{"compound": "1T-calcium iodide", "system": "free-standing 2D crystal, 1 layer", "method": "r²SCAN+D3(BJ)-ATM", "cleavage energy [J/m2]": 0.1}
{"compound": "PbB₂SnO₆", "space_group": "R3̄", "method": "DFT-PBEsol", "formation energy [eV/atom]": -2.1}
{"compound": "Ag₇Cu", "space_group": "Cmmm", "method": "DFT-r2SCAN", "formation energy [eV/atom]": 0.0}
{"compound": "LaNi9Si4", "space_group": "I4/mcm", "method": "DFT-r2SCAN", "unscreened plasma energy of free electrons [eV]": 3.01, "least unscreened plasma energy over polarisations [eV]": 2.65, "lowest plasmon [eV]": 16.58, "plasmonic quality −ε1/ε2 at 633 nm": 0.13, "sunlight absorbed by an opaque piece [%]": 39, "daylight through a 10 nm film [%]": 32}
{"compound": "diarsenic trioxide (As₂O₃)", "space_group": "R3m", "system": "-3% uniaxial strain along [1-100]", "method": "rVV10", "remark": "doubtful: it relaxed to a cell whose proportions differ from the given one's by over 8%", "volume [Å³/atom]": 18, "expt.": "unstrained As2O3 (P21/c): volume 15.41 Å³/atom (diffraction)"}
{"compound": "rutile magnesium fluoride", "space_group": "P4₂/mnm", "system": "V(F) migration, ion charge: -1, path: the easiest", "method": "r²SCAN on a learned potential's paths", "migration barrier [eV]": 0.75}
{"compound": "zirconium dodecaboride (ZrB₁₂)", "space_group": "Fm3̄m", "system": "+2.4% biaxial strain in the (111) plane", "method": "DFT-r2SCAN", "calculated band gap [eV]": 0.0, "expt.": "unstrained ZrB12 (Fm-3m): band gap 0 eV (a metal, no gap)"}
{"compound": "pentasodium aluminate (Na₅AlO₄)", "space_group": "Pbca", "method": "DFT-r2SCAN", "electrons per atom (filled shells, Al 3p)": 0.8, "band centre from the valence band top (filled shells, Al 3p) [eV]": -2.16, "electrons per atom (filled shells, O 2p)": 5.3, "band centre from the valence band top (filled shells, O 2p) [eV]": -1.15}
{"compound": "I4/mmm Li2CN2(213) on F-43m GaN(110)", "method": "r²SCAN+rVV10", "work of separation [J/m²]": 0.85, "shortest distance across [Å]": 1.97, "interface dipole [eV]": -0.99}
{"compound": "cubic BaO(100) on a tetragonal InGaP₂(100) [zincblende (110)] substrate", "method": "r²SCAN+rVV10", "work of separation [J/m²]": 0.744, "shortest distance across [Å]": 2.15, "interface dipole [eV]": -2.52}
{"compound": "In₃Al₃PAs₅", "space_group": "P3m1", "method": "DFT-PBEsol", "lowest optical phonon at the zone centre (negative if imaginary) [cm⁻¹]": 33.17, "mean lattice thermal conductivity at 300 K [W/(m K)]": 16.20, "lattice thermal conductivity across the c axis at 300 K [W/(m K)]": 19.22, "mean lattice thermal conductivity at 300 K with a single isotope of each element [W/(m K)]": 16.22}
{"compound": "B1 HoN(100) on a cubic LaAlO₃(100) substrate", "method": "r²SCAN+rVV10", "work of separation [J/m²]": 1.40, "shortest distance across [Å]": 1.98, "interface dipole [eV]": -0.23}
{"compound": "Sr₄CrTaO₈", "space_group": "Cmmm", "method": "r²SCAN+U", "highest phonon frequency [cm-1]": 866, "mean phonon frequency [cm-1]": 303, "Debye temperature of the mean phonon frequency [K]": 582, "widest phonon gap [cm-1]": 36, "zero point energy [meV/atom]": 56.4, "isochoric specific heat at 298 K [J/(g K)]": 0.400}
{"compound": "CuRuO₄", "space_group": "I4₁/a", "method": "r²SCAN+rVV10", "volume [Å³/atom]": 11}
{"compound": "Im-3m W(110) on Fd-3m MgAl2O4(110)", "method": "r²SCAN+rVV10", "shortest distance across [Å]": 2.19, "interface dipole [eV]": 0.997}
{"compound": "C₁₂H₂₆Br₂CaN₆O₈", "space_group": "P1̄", "method": "r²SCAN+rVV10", "mean Bader charge (Ca) [e]": 1.68, "mean Bader charge (C) [e]": 0.67, "mean Bader charge (O) [e]": -1.28, "mean Bader charge (N) [e]": -1.28, "mean Bader charge (H) [e]": 0.37, "mean Bader charge (Br) [e]": -0.74}